Comparing methods with experiment: Poisson's ratio

Ti3SiC2 MAX phase
- expt.: 0.2
- expt.: 0.192 (polycrystal, 298 K, resonant ultrasound spectroscopy)
- calculated, PBE0: 0.191
- calculated, PBEsol: 0.195
- calculated, LDA: 0.201

YAG (Y3Al5O12) (Ia-3d)
- expt.: 0.25 (garnet, single crystal, average from measured elastic constants, Brillouin scattering)
- expt.: 0.24
- expt.: 0.246 (ceramic)
- calculated, HSE06: 0.247
- calculated, PBEsol: 0.254
- calculated, LDA: 0.258

ferroelectric LiNbO3
- expt.: 0.25
- expt.: 0.261 (trigonal, single crystal, 298 K, Hill average of single-crystal constants, adiabatic, ultrasonic pulse)
- expt.: 0.258 (trigonal, single crystal, 293 K, Hill average of single-crystal constants, adiabatic, resonance)
- calculated, PBE: 0.272
- calculated, LDA: 0.249
- calculated, PBE0: 0.261

rock-salt SnTe
- expt.: 0.267 (isotropic average of measured elastic constants)
- expt.: 0.3 (ultrasonic pulse echo)
- calculated, PBE0: 0.219
- calculated, LDA: 0.234
- calculated, PBEsol: 0.232

rhombohedral Sb
- expt.: 0.25 (α-As type)
- expt.: 0.33 (rhombohedral, polycrystal, derived from measured elastic moduli)
- calculated, PBEsol: 0.23
- calculated, r2SCAN: 0.209
- calculated, LDA: 0.223

alpha-SnS (Pnma)
- expt.: 0.37 (ultrasonic pulse echo)
- expt.: 0.251 (polycrystal, 97% dense, ultrasonic longitudinal and transverse speeds)
- calculated, r2SCAN: 0.212
- calculated, rVV10: 0.26
- calculated, LDA: 0.249

NaCl-type KI
- expt.: 0.29 (isotropic average of measured elastic constants)
- expt.: 0.3
- expt.: 0.283 (rock salt, single crystal, 300 K, Hill average of single-crystal constants, ultrasonic pulse)
- expt.: 0.282 (298 K, adiabatic, Hill average of single-crystal elastic constants, ultrasonic)
- calculated, PBE0: 0.27
- calculated, r2SCAN: 0.273
- calculated, PBEsol: 0.285